Simulation summary

Calculations on berndtite (SnS2) (P-3m1, #164) (biaxially strained by +0.75% in the (0001) plane) with LDA yield a volume of 22.0 Å³/atom.
Calculations on Cl3 Eu1 Tl1 (R-3c, #167) with r2SCAN+rVV10 yield a largest atomic moment of 6.83 μB, a magnetisation of 0.52 T and a lead of parallel spins over the best other order of 1 meV per magnetic atom.
With r2SCAN+U, we obtain for Mn1 O3 Sc1 (R-3, #148) a computed least direct gap of 0.43 eV.
Calculations on half-Heusler NbRuSb (temperature: 300) with r²SCAN yield a lattice thermal conductivity in its best direction at 300 K by the Boltzmann equation in r2SCAN of 23.44 W/(m K), a lattice thermal conductivity in its worst direction at 300 K by the Boltzmann equation in r2SCAN of 23.44 W/(m K), a ratio of the best direction's lattice thermal conductivity to the worst's at 300 K by the Boltzmann equation in r2SCAN of 1.00, a mean lattice thermal conductivity with one isotope of each element at 300 K by the Boltzmann equation in r2SCAN of 24.27 W/(m K), a mean width of the phonons, as a share of their frequency, at 300 K by the Boltzmann equation in r2SCAN of 0.3 % and a share of the lattice thermal conductivity that is tunnelling between modes at 300 K by the Boltzmann equation in r2SCAN of 0.0 %.
Calculations on Al4 Fe8 Th1 (I4/mmm, #139) (double counting: fixed, kelvin: 600) with PBEsol+DMFT at 600 K with a fixed double counting, paramagnetic yield a paramagnet's gap by DMFT of 0.0 eV, a mass enhancement by DMFT of 3.0, an electronic heat capacity coefficient γ by DMFT, per formula unit of 224.4 mJ/(mol K²), a paramagnet's largest lasting local moment along one axis by DMFT of 1.5 μB and a largest instantaneous local moment along one axis by DMFT of 2.21 μB.
With GGA-PBE, we obtain for CsCl-type MgRh a density of 6.94 g/cm³, a cohesive energy of 4.05 eV/atom and a states at Fermi level of 0.56 per eV per atom.
With r²SCAN, we obtain for Ge1 Ru1 Y1 (P-62m, #189) a net magnetic moment of 0.00 μB/atom.
With r²SCAN, we obtain for LiCeCo2P2 (P-3m1) a density of 6.51 g/cm³, an energy above competing phases of 58 meV/atom, a cohesive energy of 4.52 eV/atom and a states at Fermi level of 0.51 per eV per atom.
Calculations on As1 Ga1 Te2 Zn2 (Imm2, #44) with r2SCAN+rVV10 yield a density of 5.60 g/cm³, an energy above competing phases of 61 meV/atom and a cohesive energy of 2.85 eV/atom.
With SevenNet-l3i5 (machine-learned potential), we obtain for β-brass (CuZn) (Pm-3m, #221) (biaxially strained by -2.4% in the (110) plane) a volume of 12.7 Å³/atom. Measurements on unstrained CuZn (Pm-3m) find a volume of 12.77 Å³/atom (diffraction).
With PBE0@PBE, we obtain for rock-salt CaS (Fm-3m, #225) (under uniaxial strain of -1% in the [001] direction) a computed smallest direct gap of 5.080 eV. As measured, unstrained CaS (NaCl type, Fm-3m) has a smallest direct gap of 5.34 eV (single crystal, 2 K, direct gap at X point).
With r2SCAN+rVV10, we obtain for Au1 Li2 Ta1 Te4 (I222, #23) a net magnetic moment of 0.00 μB/atom.
Calculations on bcc Nb (P = 3 GPa) with GGA-PBEsol yield a lattice constant a of 3.255 Å, a density of 8.946 g/cm³, a mean distance to the nearest neighbour of 2.819 Å, a shortest distance from Nb to its first shell of neighbours of 2.819 Å, a longest distance from Nb to its first shell of neighbours of 2.819 Å and a change in volume of -1.551 %. Experiment gives Nb (bc cubic, Im-3m) at ambient pressure a density of 8.57 g/cm³ (293 K). Experiment gives Nb (bcc, Im-3m) at ambient pressure a = 3.3 Å (273 K).
With r²SCAN, we obtain for Bi1 Ni1 O3 (R3c, #161) a density of 9.19 g/cm³, an energy above competing phases of 32 meV/atom and a cohesive energy of 4.24 eV/atom.
Calculations on Ag2 Te1 (P2_12_12_1, #19) with GGA-PBE yield a density of 7.24 g/cm³, an energy above competing phases of -27 meV/atom and a cohesive energy of 2.55 eV/atom. When Ag2 Te1 (P21/c) is measured, the cohesive energy is 2.82 eV per atom (heats of formation). When Ag2 Te1 (hessite, P21/c) is measured, the density is 8.5 g/cm³.
Calculations on B1 Nb5 Pt3 (P6_3/mcm, #193) with GGA-PBE yield a volume of 16.0 Å³/atom.
Calculations on Ca7 O10 Y2 (P-1, #2) with r²SCAN yield a volume of 14.5 Å³/atom.
With GGA-PBEsol, we obtain for rock-salt TaC (Fm-3m, #225) an elastic constant C44 of 185.3 GPa, a Poisson's ratio (Hill average) of 0.226, a longitudinal speed of sound in a polycrystal of 6.700 km/s, a transverse speed of sound in a polycrystal of 3.986 km/s and an elastic Debye temperature of 591.9 K. Measurements on TaC (Fm-3m) find a C44 of 153 GPa (B1, single crystal, ultrasonics), a Poisson's ratio of 0.24 (face centered cubic) and a Debye temperature of 590 K (rock salt, powder, calorimetric, specific heat).
Calculations on sulvanite Cu3TaS4 with LDA yield a computed smallest direct gap of 2.292 eV.
Calculations on Mn1 O3 Zn1 (R-3, #148) (double counting: following, kelvin: 600) with PBEsol+DMFT at 600 K, paramagnetic yield a gap of the paramagnet by DMFT of 2.4 eV, a paramagnet's largest lasting local moment along one axis by DMFT of 3.0 μB and a largest instantaneous local moment along one axis by DMFT of 3.16 μB.
Calculations on BiAlBr6 (P-1) with HSE yield a computed least direct gap of 3.64 eV.
Calculations on tetragonal double perovskite Sr2CdWO6 with a calculation of effective masses (r2SCAN on HSE06's structure, without spin-orbit coupling) yield a hole mass in the lightest direction of 2.64 mₑ, a hole mass in the heaviest direction of 36.58 mₑ, a holes' distance to the next band at their edge of 0.39 eV, an electrons' least distance to the next band, among the states near their edge of 0.19 eV and a holes' least distance to the next band, among the states near their edge of 0.09 eV.
With r2SCAN+U, we obtain for Pb4Fe3O8Cl (P4/mmm) a largest atomic moment of 3.88 μB, a magnetisation of 0.00 T and a lead of parallel spins over the best other order of -262 meV per magnetic atom. Experiment gives Pb4Fe3O8Cl (P4/mmm) an ordered moment of 3.94 μB (for Fe, 10 K, neutron powder diffraction).
With r2SCAN+rVV10, we obtain for Au1 Cs1 Cu2 S2 (C2/m, #12) a volume of 26.7 Å³/atom.
With r²SCAN, we obtain for Ni3PdIn2 (P-6m2) a density of states within about 0.2 eV of the Fermi level of 0.799 states/eV per atom, a Drude plasma energy (mean over directions) of 3.758 eV, a Drude plasma energy (in the basal plane) of 3.995 eV, a Drude plasma energy (along c) of 3.234 eV, a resistivity times mean free path, ρλ (mean over directions) of 11.93 10⁻¹⁶ Ω m² and a resistivity times mean free path, ρλ (in the basal plane) of 10.68 10⁻¹⁶ Ω m².
With GGA-PBEsol, we obtain for AlB2-type VB2 a bulk modulus of 299 GPa. Measurements on it find a bulk modulus of 286 GPa.
With PET-OMat-S+D3(BJ) (machine-learned potential), we obtain for a freestanding sheet of Te5 Zr1 (Cmcm, #63) (1-layer) a cleavage energy of 0.34 J/m2.
With r²SCAN, we obtain for Cu2 Ga7 Mn11 (P4/mmm, #123) a computed band gap of 0.00 eV.
Calculations on a freestanding sheet of Mo1 Se1 Te1 (R3m, #160) (4 monolayers) with PET-OMAD-S+D3(BJ) (machine-learned potential) yield a cleavage energy of 1.04 J/m2.
With a calculation of effective masses (r2SCAN on HSE06's structure, without spin-orbit coupling), we obtain for Sr2AlSbO6 (I4/m) a mean hole mass of 1.59 mₑ, a density-of-states mass of the electrons of 0.35 mₑ, an electron mass in the lightest direction of 0.34 mₑ, an electron mass in the heaviest direction of 0.35 mₑ, an electrons' distance to the next band at their edge of 2.83 eV and a density-of-states mass of the holes of 4.17 mₑ.
Calculations on the As_P⁰ defect in Al2 As1 P1 (Pmn2_1, #31) (32-atom host supercell, chemical potentials taken from the elemental phases) with PBEsol+D3(BJ) (remark: doubtful: it includes the strain energy of another functional's geometry) yield a formation energy of 0.27 eV.
Calculations on α-Zr (P63/mmc) with GGA-PBEsol yield a lattice constant a of 3.185 Å, a lattice constant c of 5.119 Å, a density of 6.736 g/cm³, a mean distance to the nearest neighbour of 3.152 Å, a shortest distance from Zr to its first shell of neighbours of 3.152 Å and a longest distance from Zr to its first shell of neighbours of 3.185 Å. When Zr (P63/mmc) is measured, a = 3.231, c = 5.148 Å (α (hexagonal), 293 K) and the density is 6.49 g/cm³ (hexagonal).